Task: estimate the HSE06 result for defect stannite CdIn2Te4.
Answer: computed minimum direct band gap 1.35 eV, computed Eg (with SOC) 1.06 eV and computed minimum direct band gap with spin-orbit coupling 1.06 eV
When CdIn2Te4 (I-4) is measured, the band gap is 1.27 eV (optical absorption). When CdIn2Te4 (I-4) is measured, the smallest direct gap is 1.25 eV.

Q: What does r2SCAN give for ZnGaAlS4 [I-4]?
A: The computed minimum direct band gap is 3.50 eV.

Q: What does r2SCAN give for La2Ni2GaAl [Pm, No. 6]?
A: The plasma frequency ωp is 2.77 eV, the √⟨v_F²⟩ is 2.71 ×10⁵ m/s, the figure of merit ρ0λ is 19.6 ×10⁻¹⁶ Ω m², the lowest free-carrier plasma energy is 2.32 eV, the highest plasma frequency ωp in any direction is 3.43 eV and the ρλ along the most favorable axis is 12.7 ×10⁻¹⁶ Ω m².

Task: estimate the RPA@r2SCAN result for Cs2Te5 [C2/m].
Answer: heat of formation -0.7 eV atom⁻¹

Task: estimate the r2SCAN result for PuRh3C [Pm-3m].
Answer: Js 0.78 T

Q: What does r2SCAN+U give for V4O9 [Pnma, No. 62]?
A: The stiffness coefficient c44 is 70.8 GPa, the stiffness coefficient c55 is 39.3 GPa and the stiffness coefficient c66 is 41.0 GPa.

Q: What does r2SCAN give for a Sr2ZnRuO6(31-1) slab [C2/m, No. 12] (top layer O, then O)?
A: The mean tensile surface stress (τ11 + τ22)/2 is 0.4 N/m.

Task: estimate the HSE06 with spin–orbit coupling result for Cu2ZnGeTe2S2 [C2, No. 5].
Answer: conductivity-to-relaxation-time ratio (undoped, most conductive direction, 600 K) 0.00061 ×10¹⁸ per Ω m s, conductivity-to-relaxation-time ratio (undoped, most conductive direction, 900 K) 0.026 ×10¹⁸ per Ω m s, intrinsic conductivity per relaxation time σ/τ at 600 K along the second most conductive axis 0.00061 ×10¹⁸ per Ω m s, intrinsic conductivity per relaxation time σ/τ at 900 K along the second most conductive axis 0.026 ×10¹⁸ per Ω m s, smallest principal value of intrinsic σ/τ at 600 K 0.00051 ×10¹⁸ per Ω m s and smallest principal value of intrinsic σ/τ at 900 K 0.021 ×10¹⁸ per Ω m s

Q: What does r2SCAN give for Ba5Mg4Ga [P4/mmm] (remark: metallic, and in good metals electrons carry most of the heat)?
A: The K/μ is 1.47, the compressional wave velocity is 3.13 km s⁻¹, the vt is 1.87 km s⁻¹, the vm is 2.07 km s⁻¹, the θD is 180 K and the minimum phonon thermal conductivity is 0.33 W/(m·K).

Q: What does LDA give for TaWCr2 [Fm-3m, No. 225]?
A: The minimum optical phonon frequency ω_min at the Γ point (imaginary modes negative) is 180.3 cm⁻¹.

Task: estimate the r2SCAN result for SrZr6O2F22 [P6_3mc, No. 186].
Answer: mean net atomic charge of Sr from Bader analysis 1.79 e, mean net atomic charge of Zr from Bader analysis 2.89 e, mean net atomic charge of O from Bader analysis -1.25 e and mean net atomic charge of F from Bader analysis -0.76 e

Q: What does r2SCAN give for CrCoRh2 [Pmmm, No. 47]?
A: The plasma frequency ωp is 4.55 eV, the √⟨v_F²⟩ is 3.63 ×10⁵ m/s, the figure of merit ρ0λ is 9.22 ×10⁻¹⁶ Ω m², the lowest free-carrier plasma energy is 4.40 eV, the highest plasma frequency ωp in any direction is 4.76 eV and the ρλ along the most favorable axis is 8.45 ×10⁻¹⁶ Ω m².

Task: estimate the r2SCAN+rVV10 shifted to the HSE06 gap result for KEuPS4 [P2_1/m, No. 11].
Answer: refractive index n (λ → ∞) 2.10, electronic dielectric constant 4.40, refractive index at 589 nm 2.24, static electronic birefringence 0.083, birefringence Δn at 589 nm 0.141 and direct optical absorption onset E_onset at 1 μm⁻¹ 2.31 eV

Task: estimate the r2SCAN result for Sc2(CN2)3 [C2/m, No. 12].
Answer: Fröhlich α (electrons) 2.49, electron polaron binding energy Ep 167 meV, electron polaron effective mass 2.0 m_e, hole polaron coupling constant (Froehlich alpha) 2.62, binding energy of the hole polaron 178 meV and polaron-renormalized hole effective mass 2.7 m_e

Task: estimate the AMSET without the carriers' screening of phonons (r2SCAN's bands fitted to HSE06's, with spin-orbit coupling) result for hexagonal GaTe [P63/mmc].
Answer: relative contribution of polar optical phonons to electron scattering in the pure crystal at 600 K 90 %, thermoelectric power factor (PF) anisotropy ratio, best/worst axis, with electron doping optimised for the best axis (AMSET, T = 600 K) 1.0, peak n-type thermoelectric power factor S²σ at 600 K along the most favorable axis, from AMSET 29.3 μW/(cm K²), electrical conductivity at an electron concentration of 10¹⁹ cm⁻³ and 600 K (AMSET) 179 S/cm and μn from AMSET at 600 K and 10¹⁹ electrons/cm³ 111 cm² V⁻¹ s⁻¹

Q: What does r2SCAN with HSE06 band edges give for a native Y interstitial in YCuSe2 [C2/m, No. 12] (growth conditions giving the lowest defect formation energy) (remark: further charges may be stable)?
A: The defect formation energy of the +3 charge state for EF at the valence band edge is 0.76 eV, the defect formation energy of the +2 charge state for EF at the valence band edge is 1.58 eV and the defect formation energy of the +1 charge state for EF at the valence band edge is 2.95 eV.

Task: estimate the r2SCAN with spin–orbit coupling result for electrons as charge carriers in CuAlGeS4 [I-4, No. 82].
Answer: maximum power factor divided by relaxation time at 300 K 7.6 ×10¹⁰ W/(m K² s), maximum power factor divided by relaxation time at 600 K 23 ×10¹⁰ W/(m K² s) and maximum power factor divided by relaxation time at 900 K 34 ×10¹⁰ W/(m K² s)

Task: estimate the r2SCAN result for YCuAuGe2 [I-4m2, No. 119].
Answer: yttrium 4d density of states at the Fermi energy per eV per yttrium atom 0.36, copper 3d density of states at the Fermi energy per eV per copper atom 0.071, gold 5d density of states at the Fermi energy per eV per gold atom 0.063, germanium 4s density of states at the Fermi energy per eV per germanium atom 0.022 and germanium 4p density of states at the Fermi energy per eV per germanium atom 0.18

Q: What does r2SCAN+U and HSE06 give for MnInAlF6 [P312, No. 149]?
A: The εs is 13.

Task: estimate the r2SCAN result for a randomly mixed alloy of Co2Fe0.75Ta0.25Ga [Fm-3m, No. 225].
Answer: heat of formation -0.3 eV atom⁻¹

Q: What does optB88-vdW give for fluorite CaF2 (+3.38% shear deformation between [001] and [110])?
A: The computed direct gap Eg,dir is 7.536 eV.
As measured, unstrained CaF2 (fluorite, Fm-3m) has a smallest direct gap of 11.7 eV (single crystal, Γ15-Γ1 interband transition, above exciton peak, reflection spectra).

Task: estimate the r2SCAN+SOC result for a neutral Ag antisite on the Au site in Mg3AuAg2 [P-3m1, No. 164] (36-atom supercell) (remark: doubtful).
Answer: DOS near EF (about ±0.4 eV) 0.257 states/eV per atom

Q: What does SevenNet-0 (machine-learned potential) give for a Hf3PtAl3Ge2(10-10) slab [P-62m, No. 189] (slab thickness = 17.6 Å)?
A: The E_surf is 1.4 J/m^2.

Q: What does PBEsol give for LaRhAsO [P4/nmm, No. 129]?
A: The computed energy gap is 0.0 eV.

Task: estimate the PET-OMat-S (machine-learned potential) result for Heusler Rh2CuSn.
Answer: heat of formation -0.3 eV atom⁻¹

Q: What does r2SCAN give for a Cl-on-O substitution in CuAl2O4 [Fd-3m, No. 227] (12.5% Cl doping)?
A: The DOS near EF (about ±0.4 eV) is 0.179 states/eV per atom, the DOS spin polarization near EF is -80.88 %, the net spin magnetisation per cell is 1 Bohr magnetons and the max. atomic spin moment ms is 0.458 Bohr magnetons.

Task: estimate the r2SCAN and r2SCAN+rVV10 result for BaAsSe3 [P2_1/c, No. 14].
Answer: electronic dielectric constant 6.42, vibrational part of the static dielectric constant 3.80, optical refractive index 2.53, birefringence 0.071, electronic zero-frequency reflectivity R(0) 0.188 and electronic polarizability volume 23.1 Å³ per formula unit

Task: estimate the r2SCAN result for β-U2N3.
Answer: total magnetic moment per atom 0.6 μB per atom

Task: estimate the r2SCAN result for an isolated Ir solute atom in ScRh3Si7 [R-3c, No. 167] (remark: it replaces Rh).
Answer: ΔH_soln (at solute saturation) 0.01 eV and volume change 0.6 Å³ per solute atom

Task: estimate the HSE06@PBE result for a 2D sheet of Sb2S3 (uniaxial Δa/a0 = -1.6%, with a the shortest lattice vector).
Answer: computed direct gap Eg,dir 2.226 eV

Q: What does r2SCAN give for Sc4RhAu2Zn [R-3m]?
A: The scandium 3d density of states at the Fermi energy per eV per scandium atom is 0.75, the rhodium 4d density of states at the Fermi energy per eV per rhodium atom is 0.34, the gold 5d density of states at the Fermi energy per eV per gold atom is 0.12 and the zinc 3d density of states at the Fermi energy per eV per zinc atom is 0.012.

Q: What does r2SCAN+rVV10 shifted to the HSE06 gap give for Rb2RhCl4F2 [C2/m, No. 12]?
A: The computed E_onset − Eg is 0.06 eV, the direct optical absorption onset E_onset at 10 μm⁻¹ is 1.90 eV, the absorption coefficient at 589 nm from direct transitions is 2.1 per μm and the theoretical maximum power conversion efficiency of a 0.5 μm thick solar cell from direct absorption is 16.8 %.